First-principles data

| formula | symmetry | case | theory | remark | result | experimental value |
|---|---|---|---|---|---|---|
| NbPt2Sn2 | R3m | - | DFT-r2SCAN | - | density 10.09 g/cm³; cohesive energy 5.20 eV/atom; states at Fermi level 0.67 per eV per atom | - |
| KLuSe2 | R-3m, No. 166 | - | DFT-r2SCAN | - | highest vibration at Γ, without the longitudinal shift 178 cm⁻¹; frequency of the strongest Raman line 132 cm⁻¹; scattering efficiency of the strongest Raman line above 50 cm⁻¹ 173.0 10⁻⁹ per cm and steradian; scattering efficiency of all the Raman lines above 50 cm⁻¹, longitudinal ones aside 213.0 10⁻⁹ per cm and steradian; share of the strongest Raman line in the area of all above 50 cm⁻¹, longitudinal ones aside 81 % | - |
| B2 GdZn | - | - | DFT-PBE | - | calculated band gap 0.00 eV | - |
| Tl2TeS2 | Pnnm, No. 58 | - | DFT-PBE | - | volume 29.1 Å³ per atom | - |
| NaSmTe2 | Fd-3m, No. 227 | - | DFT-PBE | 4f levels left out | calculated least direct gap 1.08 eV | - |
| TiRuCN | P3m1, No. 156 | - | MACE-MPA-0 (machine-learned potential) | without LO-TO splitting | top optical phonon 453 cm⁻¹ | - |
| Mn3CrO6 | Ia-3, No. 206 | - | DFT-r2SCAN | - | net moment 0.00 μB per atom | - |
| zinc-blende SiGe | F-43m | +0.5% biaxial strain in the (001) plane | DFT-PBEsol | - | volume 21.4 Å³ per atom | - |
| γ-MoC | P-6m2 | - | DFT-PBEsol | - | density 8.824 g/cm³; mean distance to the nearest neighbour 2.181 Å; lattice constant a 2.891 Å; lattice constant c 2.806 Å; mean distance from the Mo site to its 6 nearest neighbours 2.181 Å | density = 8.7 g/cm³ (γ, hexagonal), a = 2.9, c = 2.81 Å (simple hexagonal) |
| theta-TaN | - | - | DFT-PBE | - | volume 10.9 Å³ per atom | volume = 10.78 Å³/atom (diffraction) |
| CsInP2 | P21, No. 4 | - | r2SCAN+rVV10 | - | density 4.18 g/cm³; energy above competing phases 3 meV/atom; cohesive energy 3.14 eV/atom | - |
| K2AuBi | Cmcm, No. 63 | gap: HSE06, wavelength: 589, thickness: 500 | r2SCAN+rVV10 with independent particles and HSE06's gap | - | electronic permittivity by independent particles 8.74 | - |
| K3U4O13 | I4mm, No. 107 | - | r2SCAN+U | - | calculated band gap 0.65 eV | - |
| CsRhAs | P4/nmm | - | r2SCAN+rVV10 | - | density 5.20 g/cm³; cohesive energy 3.83 eV/atom | - |
| B2PN | Pmc21 | - | BLYP | doubtful: it includes the strain energy of another functional's geometry | energy of mixing from BN and BP in the P63mc structure 448.3 meV/atom | - |
| Bi2NbO4(AsO4) | I-4, No. 82 | - | DFT-HSE06 | - | calculated least direct gap 4.56 eV | - |
| HfZrN2 | P4/mmm, No. 123 | - | DFT (LDA) | - | volume 11.3 Å³ per atom | - |
| SrAl2S4 | I422 | - | r2SCAN+rVV10 | - | volume 23.2 Å³ per atom | - |
| Sc3OsC4 | Immm, No. 71 | - | DFT-PBE | - | density 6.67 g/cm³; energy above competing phases -1 meV/atom; cohesive energy 6.97 eV/atom; states at Fermi level 0.32 per eV per atom | - |
| AlBNAs | R3m | -1% biaxial strain in the (0001) plane | DFT-PBEsol | - | elastic constant C44 69.24 GPa; energy relative to the unstrained cell 3.210 meV/atom; mean in-plane stress, positive in tension -4.130 GPa; Poisson's ratio (Hill average) 0.237; longitudinal speed of sound in a polycrystal 8.371 km/s; transverse speed of sound in a polycrystal 4.913 km/s | - |
| rock-salt BaS | Fm-3m | at 1 GPa | GW (G0W0@PBE) | - | calculated smallest direct gap 3.557 eV | BaS (NaCl type, Fm-3m) at ambient pressure: smallest direct gap = 3.94 eV (single crystal, 2 K, direct gap at X point) |
| antifluorite K2O | Fm-3m, No. 225 | - | r2SCAN+rVV10 | - | net moment 0.00 μB per atom | - |
| Nb3GaC2 | R3m | - | DFT-r2SCAN | - | net moment 0.00 μB per atom | - |
| MgHgPb | P4/nmm, No. 129 | NM calculation | DFT-r2SCAN | - | energy of formation -0.01 eV per atom | - |
| zincblende ZnS | - | pressurized to 9 GPa | GLLB-SC | - | calculated smallest direct gap 4.299 eV | ZnS (sphalerite, F-43m) at ambient pressure: band gap = 3.54 eV (298 K) |
| Cd in GaN | - | - | VASP (PBE) | - | level above the valence edge 0.4078 eV; log10 of the hole capture coefficient -7.00 cm³/s; DLTS peak temperature 207 K; luminescence energy 2.80 eV | - |
| KMgP | P4/nmm, No. 129 | - | r2SCAN+rVV10 | - | bulk modulus 35 GPa | - |
| sphalerite-type CdTe | - | ε_[110] = +2.4%, uniaxial | PBEsol+D3 | - | energy relative to the unstrained cell 1.921 meV/atom; uniaxial stress, positive in tension 0.772 GPa | - |
| In2AlP2As | I-4m2 | - | DFT-PBEsol | - | density 4.456 g/cm³; mean distance to the nearest neighbour 2.484 Å; lattice constant a 4.104 Å; lattice constant c 17.41 Å; mean distance from the Al site to its 4 nearest neighbours 2.405 Å | - |
| Ta2NbGe3Si3 | C2, No. 5 | ε_[100] = +1%, uniaxial | DFT-PBEsol | - | volume 15.2 Å³ per atom | - |
| KInCl3F | Pmmn | - | DFT-r2SCAN | - | calculated least direct gap 4.23 eV | - |
| LiMnFeO3 | Cc | - | r2SCAN+U | - | net moment 0.00 μB per atom | - |